Calculated properties

Calculations on Na₂BSO₄F₃ (P1̄, #2) with r2SCAN meta-GGA yield a mean onsite force constant of the sodium atoms of 49 N/m, a mean onsite force constant of the boron atoms of 573 N/m, a mean onsite force constant of the sulfur atoms of 1282 N/m, a mean onsite force constant of the oxygen atoms of 391 N/m and a mean onsite force constant of the fluorine atoms of 226 N/m. With r2SCAN meta-GGA, we obtain for Ra2AcIrO6 (C2/m) a site-projected magnetic moment of Ir of 0.88 μB. Calculations on Ga3AlN4 (I-42m) (-4.5% uniaxial strain along [001]) with optB86b-vdW yield a calculated direct band gap of 2.312 eV. In experiments on Ga3AlN4 (alloy, P63mc), the band gap is 3.95 eV (film, 106 nm, 300 K, spectroscopic ellipsometry). Calculations on the (010) surface of ZnMgSe₂ (Pmc2₁, #26) (t_film = 7.1 Å) with WC yield a conduction band minimum below the vacuum level of 3.66 eV. With BEEF-vdW, we obtain for Ti2GeC MAX phase (P63/mmc) an E_form of -0.78 eV atom⁻¹. With r2SCAN+rVV10 with HSE06 band edges, we obtain for a K₃Bi(101̄1) (P6₃/mmc)/NiO(100) (Fm3̄m) heterostructure a valence band offset ΔEv (positive if lower in the substrate) of 2.22 eV and a conduction band offset ΔEc (positive if lower in the substrate) of -2.24 eV. Calculations on ZnCu₄Rh (C2/m, #12) with r2SCAN meta-GGA yield a principal component of the electric field gradient at the rhodium site of -0.88 ×10²¹ V/m², an EFG asymmetry parameter η at the Rh site of 0.87, a principal component of the electric field gradient at the zinc site of -4.36 ×10²¹ V/m², an EFG asymmetry parameter η at the Zn site of 0.14, a magnitude of the Zn quadrupole coupling constant of 12.8 MHz and a frequency of the uppermost Zn NQR line of 3.84 MHz. Calculations on Fe₄ZnCu₃O₁₂ (Im3̄, #204) with r2SCAN+U yield a total magnetic moment per atom of 0.45 μB/atom.